Computed values

CuNb2S5O (space group P1) by DFT-PBEsol → polycrystalline longitudinal elastic wave velocity v_l 4.335 km/s, aggregate shear-wave velocity V_S 2.350 km/s, θ_D from the mean sound velocity 285.0 K
TiPtCu4 (space group F-43m) by EAM (force field) → polycrystalline longitudinal elastic wave velocity v_l 4.858 km/s, aggregate shear-wave velocity V_S 2.484 km/s, θ_D from the mean sound velocity 354.6 K
Nb6NiAg (space group Pm-3) by SevenNet-l3i5 (machine-learned potential) → polycrystalline longitudinal elastic wave velocity v_l 5.352 km/s, aggregate shear-wave velocity V_S 2.356 km/s, θ_D from the mean sound velocity 305.4 K
TiSe2 (space group Fd-3m) by DFT-PBEsol → polycrystalline longitudinal elastic wave velocity v_l 3.887 km/s, aggregate shear-wave velocity V_S 2.140 km/s, θ_D from the mean sound velocity 256.9 K; vs expt.: TiSe2 (hexagonal layered, charge density wave state, P-3m1): Debye temperature 209 K (ceramic, calorimetric, low-temperature heat capacity fit)
FeMn2S4 (space group C2/m) by DFT-PBEsol → polycrystalline longitudinal elastic wave velocity v_l 7.040 km/s, aggregate shear-wave velocity V_S 4.272 km/s, θ_D from the mean sound velocity 602.5 K
Mo2WMn6Si3 (space group C2/m) by DFT-PBEsol → polycrystalline longitudinal elastic wave velocity v_l 7.042 km/s, aggregate shear-wave velocity V_S 3.792 km/s, θ_D from the mean sound velocity 554.0 K
K2NaZnF6 (space group Fm-3m) by PET-MAD-S 1.6 (machine-learned potential) → polycrystalline longitudinal elastic wave velocity v_l 4.915 km/s, aggregate shear-wave velocity V_S 2.687 km/s, θ_D from the mean sound velocity 370.9 K